Compound; Space group; System; Theory; Remark; Result; experimental value
Ba3Sn2Ge2; Immm; -; r2SCAN; -; "abs. cross section per particle volume (small sphere in water, 400–700 nm) 13 μm²/μm³; abs. cross section per particle volume (small sphere in water, 700–1350 nm) 9.7 μm²/μm³"; -
VNiGa2; P4/mmm; -; MACE-MPA-0 (machine-learned potential); -; volume per atom 13.3 Å^3/atom; -
C25H31O2Rh; P1; -; r²SCAN+rVV10; -; "electron DOS effective mass 18 m_0; conduction-band effective DOS at 300 K 1.9e+21 cm⁻³; energy of the next conduction band above the lowest one 0.92 eV; hole density-of-states effective mass 24 m_0; valence-band effective DOS at 300 K 2.9e+21 cm⁻³; energy spacing of the two uppermost valence bands 0.54 eV"; -
Sc3RhAl3Sn2; P-62m; -; r2SCAN; -; "abs. cross section per particle volume (small sphere in water, 400–700 nm) 11 μm²/μm³; abs. cross section per particle volume (small sphere in water, 700–1350 nm) 4.1 μm²/μm³"; -
CoPd4Pt4; I4/mmm; -; r2SCAN; -; "C11 348 GPa; C12 125 GPa; C13 182 GPa; C33 277 GPa; C44 101 GPa; C66 47.5 GPa"; -
CuNiAsS2; Cmc21; -; r2SCAN; -; ρλ product along the least favorable axis 46.5 ×10⁻¹⁶ Ω m²; -
Hf2Rh2In; P4/mbm; -; r2SCAN; -; "plasma frequency 3.91 eV; vF,rms 4.46 ×10⁵ m/s; ρλ 15.3 ×10⁻¹⁶ Ω m²; lowest plasma frequency ωp 3.85 eV; maximum plasma energy ħω_p 4.02 eV; figure of merit ρλ along the optimal transport axis 14.9 ×10⁻¹⁶ Ω m²"; -
SrTaF7; P21/m; -; r2SCAN; -; volume per atom 13.1 Å^3/atom; -
bismuth telluride; R-3c; -; PET-OMat-S+D3(BJ) (machine-learned potential); -; volume per atom 37.4 Å^3/atom; Bi2Te3 (R-3m): volume 33.95 Å³/atom (diffraction)
PtAuZn2; Pmm2; -; r2SCAN; -; Fermi-level DOS including spin-orbit effects 0.26 per eV per atom; -
In4SeS5; Pmmn; electrons; r²SCAN+SOC; The undoped crystal's own electrons and holes change the coefficient by 10 μV/K or more up to 10¹⁸ per cm³ at 900 K, and the second set's often at heavier doping and lower temperature too. Those values hang on the gap, and on giving electrons and holes the same relaxation time. r2SCAN usually makes a gap too narrow. HSE06 gives these bands a gap of 1.27 eV; "thermopower at 600 K for a doping level of 1e+18 cm⁻³ -340 μV/K; thermopower at 600 K for a doping level of 1e+19 cm⁻³ -160 μV/K; thermopower at 600 K for a doping level of 1e+20 cm⁻³ -52 μV/K"; -
Ca6Pd5Cu; Immm; -; r2SCAN; -; "interband ε2 at 3 eV 4.9; interband ε2 at 5 eV 3.5"; -
YMgRh2Si2; P-3m1; -; r2SCAN; -; "CIELAB lightness L* 75; a* -7; color parameter b* 7; C* (CIELAB color) 10"; -
FeGaCl6; Cm; -; HSE06; -; calculated electronic band gap 3.37 eV; -
Ti2GaC; R3m; -; SOGGA11; -; volume per atom 14.3 Å^3/atom; -
BaCaF; P4/nmm; -; r²SCAN+rVV10; -; number of interstitial electrons per formula unit 0.07; -